DFT results

Compound; Symmetry; System; Theory; Remark; Calculated band gap [eV]; measured
PbZn3S4; #215; -; DD-r2SCANH; -; 1.90; -
Na3CmI6; C2; -; HSE06; -; 4.09; -
KLiZn3O4; Cm; +1.5% biaxial strain in the (001) plane; HSE06; -; 3.32; -
Be6S5O; #157; biaxially strained by +1.6% in the (0001) plane; PBEsol+D3(BJ); -; 3.31; -
C22H18; #2; -; r2SCAN+rVV10; -; 3.68; -
Hf3VTe8; #166; -; MN15-L; -; 0.00; -
CaMnNiP2; #119; -; HSE06; -; 0.00; -
RbKHfTaON3; #160; -; r²SCAN; -; 1.70; -
N; C2/c; at 2 GPa; rev-vdW-DF2; -; 6.66; N2 (Pa-3): optical gap 8.5 eV (film, 6 K, VUV absorption)
rocksalt SrTe; #225; based on the r²SCAN-rVV10 crystal structure; CAM-B3LYP; -; 5.12; smallest direct gap 3.6 eV (optical spectroscopy)
BaZrO3; #140; biaxially strained by -3% in the (001) plane; HSE06; -; 4.95; unstrained BaZrO3 (perovskite, Pm-3m): band gap 5.0 eV (powder, optical spectroscopy)
Li5PuSe4; Immm; -; HSE06; -; 2.84; -
Cr3C2; #63; -; HSE12; -; 0.00; Cr3C2 (Pnma): band gap 0 eV (metallic, no gap)
TaMo3S6Te2; Cm; -; HSE06+D3(BJ); -; 0.00; -
CN6O; #62; -; HSE06+D3(BJ); -; 4.89; -
HfSn2F8; #12; -; HSE06; -; 5.06; -
OsSbTe; #14; -; an optimally tuned hybrid with spin-orbit coupling; -; 1.09; -
Na3DyTm2Te6; #12; -; HSE06; 4f levels left out; 1.81; -
La2Ni4Zn5; #69; -; r²SCAN; -; 0.00; -
ZnSnP14; #62; -; HSE06; -; 1.88; band gap 1.6 eV
Y2TaCo2; #71; biaxially strained by +1.5% in the (001) plane; SOGGA; -; 0.00; -
SrZrAs2; P63/mmc; -; HSE06; -; 0.00; -
La2AuAlTe5; Cmc21; -; HSE06; -; 0.89; -
C12H12CuN2O7S; #2; -; HSE06; -; 3.50; -